{"formula": "MoSn₃Te₁₀V", "sg": "Cm", "xc": "BLYP", "calculated band-gap energy [eV]": 0.00}
{"formula": "tetragonal TlInSe2", "sg": "I4/mcm", "xc": "HSE06", "calculated band-gap energy [eV]": 1.11, "measured": "band gap 1.22 eV (single crystal, 300 K, indirect)"}
{"formula": "RuSnPb", "sg": "Ima2", "xc": "HSE06", "calculated band-gap energy [eV]": 0.00}
{"formula": "Cu3BiTe4", "sg": "I4/mmm", "xc": "HSE06", "calculated band-gap energy [eV]": 0.00}
{"formula": "HgMnO₃", "sg": "P1̄", "xc": "HSE06", "calculated band-gap energy [eV]": 2.53}
{"formula": "W2RuSi3", "sg": "R-3m", "xc": "r2SCAN", "calculated band-gap energy [eV]": 0.00}
{"formula": "HfRuZn₁₁", "sg": "C2/m", "xc": "r2SCAN", "calculated band-gap energy [eV]": 0.00}
{"formula": "ordered Mg₀.₂₅Zn₀.₇₅S₀.₇₅Se₀.₂₅", "sg": "P3m1", "xc": "PBEsol", "calculated band-gap energy [eV]": 1.61}
{"formula": "BiPd₈Sn₂", "sg": "C2/m", "case": "uniaxially strained by -0.8% along [100]", "xc": "HSE06", "calculated band-gap energy [eV]": 0.00}
{"formula": "Cu₆Fe₂Pb₃S₁₂Zn", "sg": "I4̄", "xc": "HSE06", "calculated band-gap energy [eV]": 0.00}
{"formula": "VMoO₅ (vanadyl molybdate)", "sg": "P4/n", "xc": "r²SCAN+rVV10", "calculated band-gap energy [eV]": 1.23, "measured": "band gap 1.6 eV (photoacoustic spectroscopy)"}
{"formula": "ordered Ta₀.₅Nb₀.₅CoSi₂", "sg": "P4̄m2", "xc": "OFR2", "calculated band-gap energy [eV]": 0.00}
{"formula": "F₃MoNa₃O₃", "sg": "R3", "case": "-1.5% biaxial strain parallel to (0001)", "xc": "r²SCAN0", "calculated band-gap energy [eV]": 6.64}
{"formula": "Ge₃PbSi₂", "sg": "P3m1", "case": "same cell size and shape as SnSi₂Ge₃", "xc": "r2SCAN", "calculated band-gap energy [eV]": 0.00}
{"formula": "YZn₂", "sg": "Imma", "xc": "HSE06", "calculated band-gap energy [eV]": 0.00}
{"formula": "BrSV", "sg": "P2₁/m", "xc": "r²SCAN+rVV10", "calculated band-gap energy [eV]": 0.51}
{"formula": "Cs3HoY2Se6", "sg": "C2/m", "xc": "HSE06", "remark": "4f levels left out", "calculated band-gap energy [eV]": 2.61}
{"formula": "InTe₂Y", "sg": "P3m1", "xc": "HSE06", "calculated band-gap energy [eV]": 1.02}
{"formula": "chalcopyrite-type zinc tin phosphide", "case": "under 1 GPa pressure", "xc": "M06-HF", "calculated band-gap energy [eV]": 5.81, "measured": "ZnSnP2 (chalcopyrite, I-42d) at ambient pressure: band gap 1.45 eV"}
{"formula": "MgGeP₂ (magnesium germanium phosphide)", "sg": "I4̄2d", "case": "under 6 GPa pressure", "xc": "PBEsol", "calculated band-gap energy [eV]": 0.98, "measured": "MgGeP2 (sphalerite, F-43m) at ambient pressure: band gap 2.0 eV"}
{"formula": "FeIrO₆Ti", "sg": "P3̄1c", "xc": "HSE06", "calculated band-gap energy [eV]": 0.00}
{"formula": "ordered Cd₀.₅Zn₀.₅S", "sg": "P4̄m2", "xc": "DD-RSH-CAM with spin-orbit coupling", "calculated band-gap energy [eV]": 3.13}
{"formula": "Hg₂Se₃Zn", "sg": "P3m1", "case": "under 2 GPa pressure", "xc": "r2SCAN", "calculated band-gap energy [eV]": 0.00}
{"formula": "Cd5Zn2Se2Te5", "sg": "R3m", "xc": "LDA", "calculated band-gap energy [eV]": 0.15}
{"formula": "Be₄CaP₂Si", "sg": "R3̄m", "xc": "HSE06", "calculated band-gap energy [eV]": 0.13}
{"formula": "Ag₄F₄S", "sg": "C2/m", "xc": "HSE06", "calculated band-gap energy [eV]": 0.00}
{"formula": "F₈HgK₂Pb", "sg": "P2/m", "xc": "HSE06", "calculated band-gap energy [eV]": 4.46}
{"formula": "AmO₈V₂Y", "sg": "I4̄m2", "xc": "HSE06", "calculated band-gap energy [eV]": 2.88}
{"formula": "Br₅CdK₂Rb", "sg": "I4/mcm", "xc": "HSE06", "calculated band-gap energy [eV]": 3.99}
{"formula": "YScO3", "sg": "P63/mmc", "xc": "DSH", "calculated band-gap energy [eV]": 6.47, "measured": "YScO3 (amorphous): band gap 6.0 eV (film)"}
{"formula": "GeNO₂", "sg": "P2/m", "xc": "HSE06", "calculated band-gap energy [eV]": 5.21}
{"formula": "La5Y3Se8", "sg": "R-3m", "xc": "HSE06", "calculated band-gap energy [eV]": 0.00}